Crystal, Space group, Case, Method, Remark, Result, experiment
(0001) hexagonal CrSi₂ surface, -, spin polarisation off, DFT (r2SCAN), -, surface energy γ 2.00 J/m2, -
NiCu₂ZnSb₂, No. 25, -, DFT (r2SCAN), -, calculated energy band gap 0.00 eV, -
CaMg2Sb2, C2/m, -, DFT (PBEsol), -, calculated energy band gap 0.67 eV, -
Cu₂HgSiS₄, No. 82, -, r2SCAN+rVV10, -, mass density 5.27 g cm⁻³; signed distance to the hull of all other phases (positive above) 23 meV per atom; cohesive energy Ec 3.74 eV/atom, "Cu2HgSiS4 (wurtz-stannite, Pmn21): density 5.218 g/cm³ (300 K, X-ray)"
LuCeSn6, P4/mmm, -, DFT (PBEsol), -, magnetic moment per atom 0.07 μB/atom, -
Rb₃Bi₂Br₉, No. 164, -, r2SCAN+rVV10, -, enthalpy of formation -1.35 eV/atom, -
CuSn₃O₄, No. 99, -, r2SCAN+rVV10, -, density of states N(E) averaged over approximately EF ± 0.4 eV 0.190 states/eV per atom, -
Ag3NiCl8, P-3, -, r2SCAN+U, -, volume per atom 24.2 Å^3/atom, -
LiNi₇, No. 225, -, DFT (r2SCAN), -, calculated energy band gap 0.00 eV, -
ZrSn2F8, C2/m, -, a symmetry test for polarity (on r2SCAN+rVV10's structure), -, theoretical polarization switching field 0.0 MV/cm, -
HgSi₂O₄, No. 216, -, DFT (r2SCAN), -, volume per atom 15.0 Å^3/atom, -
RaNbO₃F, No. 36, -, hybrid DFT (HSE06), -, calculated energy band gap 5.36 eV, -
YLuCo₆B₄, No. 191, -, DFT (PBEsol), -, C33 337.7 GPa; C44 146.6 GPa; Γ-point frequency of the computational cell's topmost phonon branch 668.0 cm⁻¹; mixing energy relative to YCo₃B₂ and LuCo₃B₂ in the P6/mmm structure 0.882 meV per atom; Poisson's ratio (Voigt–Reuss–Hill average) 0.256; polycrystalline longitudinal elastic wave velocity vl 6.823 km s⁻¹, -
K₂CuNbSe₄, No. 70, -, r2SCAN+rVV10, -, energy released on O₂ uptake 5.59 eV per molecule; first-step gravimetric O₂ capacity 5.6 %, -
Mg₃TeO₆, No. 146, -, DFT (r2SCAN), without LO-TO splitting, highest Γ-point phonon frequency 719 cm⁻¹, -
TaNbC₂, No. 164, using the TaMoC₂ cell parameters, SevenNet-l3i5 (machine-learned potential), -, softest optical mode frequency at q = 0 (negative if unstable) 102.1 cm⁻¹, -
In₂Hf₄N₃, No. 164, -, DFT (r2SCAN), -, mass density 11.89 g cm⁻³; signed distance to the hull of all other phases (positive above) 62 meV per atom; cohesive energy Ec 6.27 eV/atom; density of states at the Fermi level 0.35 per eV per atom, -
hcp Zn, P63/mmc, -, DFT (PBEsol), without LO-TO splitting, highest Γ-point phonon frequency 160 cm⁻¹, "highest zone-centre phonon 152 cm⁻¹ (hcp, 80 K, Γ3+ mode)"
LaNi2H5, Cmm2, -, DFT (r2SCAN), -, enthalpy of formation -0.42 eV/atom, -
CsC7P, C2/m, -, r2SCAN+rVV10, -, enthalpy of formation -0.04 eV/atom, -
BaGa₂Se₄, No. 66, -, r2SCAN+rVV10, -, magnetic moment per atom 0.00 μB/atom, -
Zn(HSeO₃)₂·2H₂O, No. 14, -, r2SCAN+rVV10, -, volume per atom 10.2 Å^3/atom, volume 10.73 Å³/atom (diffraction)
CuSbI, No. 164, -, r2SCAN+D4, -, volume per atom 30.1 Å^3/atom, -
Ba2HfSnO6, Fm-3m, -, "r2SCAN with independent particles and HSE06's gap, at 589 nm", -, double refraction at 589 nm (if that is longer than the direct-gap wavelength) 0.000; refractive index n at 589 nm (below the direct band gap) 2.02, -